Computed values

formula	space group	system	method	result	experimental value
Fe3O2(SO4)2	P-1	-	DFT (r2SCAN)	density 3.79 g/cm³; energy above competing phases 50 meV/atom; cohesive energy 4.71 eV/atom; states at Fermi level 0.07 per eV per atom	-
PbO	P4/nmm, No. 129	-	rev-vdW-DF2	volume 20.7 Å³ per atom	volume 19.63 Å³/atom (78 K, diffraction)
LaPb2	Cmmm, No. 65	-	DFT (r2SCAN)	volume 31.3 Å³ per atom	-
Ca2Ni	P-3m1, No. 164	-	DFT (r2SCAN)	largest atomic moment 0.13 μB; magnetisation 0.01 T; size of the spin polarisation at Fermi level 18 %; lead of parallel spins over the best other order 1.5 meV per magnetic atom	-
anticotunnite Li2S	-	-	DFT (r2SCAN)	density 1.77 g/cm³; energy above competing phases 60 meV/atom; cohesive energy 3.49 eV/atom	Li2S (Fm-3m): density 1.64 g/cm³, cohesive energy 247.9 kcal/mol, or 3.583 eV per atom
UIrGe	Pnma, No. 62	-	DFT (PBE)	volume 18.8 Å³ per atom	-
Ta–VO–Sc complex (threefold O site) in HfO2 at Δμ(O) = −1 eV	-	-	VASP (PBEsol, Makov-Payne)	depth of the first electron 1.37 eV; optical depth of the first electron 2.48 eV; correlation energy U 0.192 eV; binding energy 0.574 eV	-
Ca4Ta2O9	P3, No. 143	-	hybrid DFT (HSE06)	calculated band gap 5.61 eV	-
CaTlPbBi	Pmmm, No. 47	-	r2SCAN+rVV10	density 9.36 g/cm³; cohesive energy 3.00 eV/atom; states at Fermi level 0.36 per eV per atom	-
CaCeHg2	Fm-3m	-	PBEsol, fully quasi-harmonic	mean linear thermal expansion at 300 K in the full quasi-harmonic approximation by PBEsol 17.3 10⁻⁶/K	-
LiZnF3	R3c	-	r2SCAN, with polar phonons by Feynman's polaron	mass of the electrons' large polaron 1.266 mₑ	-
Li3CoNbO5	P1, No. 1	-	r2SCAN+U	net magnetic moment 0.00 μB per atom	-
Al2InGaTeSe3	-	2D sheet, biaxially strained in plane by -2%	PET-OMat-S (machine-learned potential)	energy relative to the unstrained cell 6.587 meV/atom; mean in-plane stress, positive in tension -1.632 N/m	-
Pb2HgF6	P-62c, No. 190	compare: mixture	LDA against the same mixture	energy in LDA above the mixture of its competing phases 6 meV per atom	-
LaPd2H2	P6/mmm, No. 191	-	DFT (r2SCAN)	volume 14.0 Å³ per atom	-
LaY2Si2	I4/mmm, No. 139	-	DFT (r2SCAN)	formation energy -0.13 eV per atom	-